Calculated properties

Crystal & Symmetry & Case & Theory & Remark & Result & observed \\
\hline
Zr$_6$Zn$_2$AlIn$_3$ & I4mm, tetragonal & - & PET-OMAD-S (machine-learned potential) & - & Voigt–Reuss–Hill shear modulus 46.23 GPa; E$_{VRH}$ 120.3 GPa; single-crystal elastic constant C11 145.0 GPa; single-crystal elastic constant C12 65.94 GPa; single-crystal elastic constant C13 87.20 GPa; single-crystal elastic constant C33 141.1 GPa & - \\
Zr$_2$Cu$_2$Sn & P4/mbm, tetragonal & - & DFT-r2SCAN & - & electric field gradient V$_{zz}$ at Zr -10.2 ×10²¹ V/m²; asymmetry parameter η of the Zr EFG tensor 0.44; absolute value of eQV_zz/h at the zirconium nucleus 43.3 MHz; highest zero-field quadrupole resonance frequency of the Zr nuclei 12.6 MHz; electric field gradient V$_{zz}$ at Cu 4.34 ×10²¹ V/m²; asymmetry parameter η of the Cu EFG tensor 0.92 & - \\
Na$_{11}$La$_3$H$_8$O$_6$ & Cmmm, orthorhombic & - & DFT-HSE06 & - & bandgap calculated with spin–orbit coupling (SOC) 4.38 eV; energy above the lowest-energy combination of other phases 48 meV/atom & - \\
magnesia (MgO) & - & Sc-vacancy pair (Sc$_{Mg}$–v$_{Mg}$) & PBE0 & - & complex binding energy (energy cost of separating the pair) for Sc$_{Mg}^{+1}$ + v$_{Mg}^{+1}$ → (Sc$_{Mg}$-v$_{Mg}$)$^{+2}$ 0.06 eV; complex binding energy (energy cost of separating the pair) for Sc$_{Mg}^{+1}$ + v$_{Mg}^{0}$ → (Sc$_{Mg}$-v$_{Mg}$)$^{+1}$ 0.35 eV; complex binding energy (energy cost of separating the pair) for Sc$_{Mg}^{+1}$ + v$_{Mg}^{-1}$ → (Sc$_{Mg}$-v$_{Mg}$)$^{0}$ 0.73 eV; complex binding energy (energy cost of separating the pair) for Sc$_{Mg}^{+1}$ + v$_{Mg}^{-2}$ → (Sc$_{Mg}$-v$_{Mg}$)$^{-1}$ 1.05 eV & - \\
Be4H7F & Pmn21 & - & DFT-r2SCAN & - & conduction-band density-of-states effective mass 2.4 m_e; 300 K effective density of conduction-band states N$_C$ 9.1e+19 cm⁻³; energy offset of the second conduction band from the first 0.00 eV; m$_h$ 2.6 m_e; DOS effective mass m*$_{DOS}$ (holes) 4.5 m_e; effective density of states in the valence band at 300 K 2.4e+20 cm⁻³ & - \\
HfTi4Os & C2/m & - & DFT-r2SCAN & - & lightness in the CIE L*a*b* color space 78; a* (CIELAB colour) 0.00; colour coordinate b* -1; C* 1 & - \\
PtGeTe & Pmn2$_1$, orthorhombic & - & DFT-r2SCAN & - & formation enthalpy -0.46 eV atom⁻¹ & - \\
rock-salt strontium polonide & - & - & DFT-r2SCAN & - & volume 40.3 Å3/atom & volume 39.23 Å³/atom (diffraction) \\
LaAlSi & I$\bar{4}$m2, tetragonal & - & DFT-r2SCAN & - & ρλ along the worst axis 78.5 ×10⁻¹⁶ Ω m² & - \\
lanthanum heptatantalate (LaTa$_7$O$_{19}$) & P$\bar{6}$c2, hexagonal & neutral missing La atom (v$_{La}$), under lanthanum-rich conditions & DFT-r2SCAN & - & formation energy of the unrelaxed defect 16.07 eV; change in net magnetic moment 1 μ_B & - \\
Co$_5$B$_{16}$ & Pmma, orthorhombic & - & DFT-r2SCAN & - & DOS(E$_F$) 0.20 per eV per atom & - \\
cubic Sc$_2$O$_3$(100) covered by monoclinic HfZrO$_4$(001) [ferroelectric hafnia (100)] & - & - & r2SCAN+rVV10 with HSE06 band edges & - & valence band step from Sc$_2$O$_3$ to HfZrO$_4$ -0.326 eV; conduction band step from Sc$_2$O$_3$ to HfZrO$_4$ -0.291 eV & - \\
Sr$_3$Au$_2$In$_7$ & R$\bar{3}$m, rhombohedral & - & DFT-r2SCAN & - & Im ε$_{inter}$ at ħω = 3 eV 11; Im ε$_{inter}$ at ħω = 5 eV 3.8 & - \\
KCuPuSeS$_2$ & P2$_1$/m, monoclinic & - & r2SCAN+rVV10 & - & saturation magnetic polarisation J$_s$ 0.32 T; spin polarization at E$_F$ 76 % & - \\
Pbcm TlF(100) on Fddd RuAl2(101) & - & - & r2SCAN+rVV10 with HSE06 band edges & - & valence band step from RuAl$_2$ to TlF -2.78 eV; conduction band step from RuAl$_2$ to TlF 0.12 eV & - \\
ordered GaSb$_{0.5}$P$_{0.5}$ & I$\bar{4}$2d, tetragonal & at 600 kelvin & DFT-r2SCAN & - & frequency at 50% cumulative lattice thermal conductivity for 100 nm grains 62 cm-1; frequency at 90% cumulative lattice thermal conductivity for 100 nm grains 143 cm-1 & - \\
tetragonal dimolybdenum nitride & - & - & DFT-HSE06 & - & formation enthalpy -0.25 eV atom⁻¹ & formation enthalpy -81.9 kJ/mol, or -0.283 eV per atom (at 298 K, by combustion calorimetry) \\
NbV$_4$W$_5$ & P4/mmm, tetragonal & - & DFT-r2SCAN & - & volume 14.9 Å3/atom & - \\
tetragonal TiAlN$_2$(001) [rock salt (100)]/rhombohedral Sb$_2$Te$_3$(0001) stack & - & - & r2SCAN+rVV10 & - & shortest interatomic distance across the interface 2.93 Å; interface dipole -2.38 eV & - \\
Rb$_2$NiAuO$_4$ & Cm, monoclinic & - & r2SCAN+U & - & computed direct gap E$_g$^dir 1.38 eV; bandgap calculated with spin–orbit coupling (SOC) 1.33 eV & - \\
barium digermanide (BaGe$_2$) & Pnma, orthorhombic & - & DFT-HSE06 & - & computed direct gap E$_g$^dir 1.07 eV & band gap 1.0 eV (orthorhombic) \\
Rb$_2$USb$_2$Se$_6$ & C2/m, monoclinic & - & DFT-HSE06 & - & computed direct gap E$_g$^dir 2.00 eV & - \\
Fe3Ti2N3 & I4/mmm & double counting: fixed, bands: pbesol, kelvin: 600 & PBEsol+DMFT at 600 K with a fixed double counting & - & magnetic-ion share of the DMFT DOS at the gap edge where that share is smaller (0 if gapless or if a wide band sets the gap) 0.00 %; average long-lived magnetic moment of the Fe atoms from DMFT 1.72 μ_B & - \\
beta-barium fluorozirconate & - & Zr antisite on the Ba site (Zr$_{Ba}$) & r2SCAN with HSE06 band edges & - & (+2/+3) CTL above the VBM 0.58 eV; (+2/+3) CTL below the CBM 8.13 eV; (+1/+2) CTL above the VBM 6.46 eV; (+1/+2) CTL below the CBM 2.25 eV; (0/+1) CTL above the VBM 7.23 eV; donor ionization energy (0/+1) 1.49 eV & - \\
cubic HfO$_2$(110)/orthorhombic perovskite BaTiO$_3$(010) stack & - & - & r2SCAN+rVV10 & - & interfacial work of separation 1.96 J/m^2; shortest interatomic distance across the interface 1.92 Å; interface dipole 0.745 eV & - \\
Ag(001) on N-ended TaN(10−12) (tungsten carbide structure) & - & - & r2SCAN+rVV10 & - & interfacial work of separation 1.25 J/m^2; interfacial work of adhesion (bounded above by 2γ of the metal) 1.25 J/m^2; equilibrium contact angle 92 deg; metal–substrate distance 1.87 Å & - \\
Sr$_{0.5}$Pb$_{0.5}$ZrO$_3$–Sr$_{0.5}$Pb$_{0.5}$SnO$_3$ heterointerface on SrZrO$_3$(001) & - & - & a dielectric-dependent hybrid + spin-orbit coupling & this method failed a lab check: barrier for electrons & conduction band step from Sr$_{0.5}$Pb$_{0.5}$ZrO$_3$ to Sr$_{0.5}$Pb$_{0.5}$SnO$_3$ -1.51 eV & - \\
Mg$_2$RhIrO$_8$ & Cmmm, orthorhombic & at 300 kelvin & DFT-r2SCAN & - & phononic part of the thermal conductivity 25 W/mK; isotope-pure lattice thermal conductivity (LTC) 25 W/mK; phonon thermal conductivity for a grain size of 100 nm 15 W/mK; thermal diffusivity α (lattice only) 8.9 mm²/s; heat capacity at constant volume (C$_v$) 2.80 MJ/(m³ K); heat-capacity-weighted anharmonic linewidth (% of frequency) 1.1 & - \\
PdIn$_8$Sn$_2$ & C2/m, monoclinic & - & DFT-r2SCAN & - & hyperbolic bandwidth 0.00 eV; mean imaginary dielectric constant ε₂ due to interband transitions at wavelengths of 800 to 2500 nm 78 & - \\
BaMg2Si2O7 & C2/c & +4.5% biaxial strain in the (001) plane & rigid-ion Morse (force field) & - & strain-induced change in total energy 12.66 meV/atom; mean in-plane normal stress in the tension-positive convention 2.611 GPa & - \\
In(SH)Se & Cmc2$_1$, orthorhombic & - & DFT-HSE06 & - & computed direct gap E$_g$^dir 2.23 eV; bandgap calculated with spin–orbit coupling (SOC) 2.17 eV & - \\
FeCo$_3$Ge(001) slab & Cmcm, orthorhombic & 7.9 Å thin film & optB88-vdW & - & work function Φ 4.68 eV & - \\